Within r2SCAN, of the electrons alone, at long wavelengths, rhombohedral potassium bromate (space group R3m, rhombohedral) is found to have a refractive index n of 1.660 and a refractive index anisotropy (Δn) of 0.133. Experiment gives it a refractive index of 1.678 (powder, at 589 nm, in the basal plane, grain immersion). Sr3O(O2)2 (space group C2/m) was studied in r2SCAN, of the electrons alone, at long wavelengths, where its refractive index n equals 1.799 and its refractive index anisotropy (Δn) equals 0.074.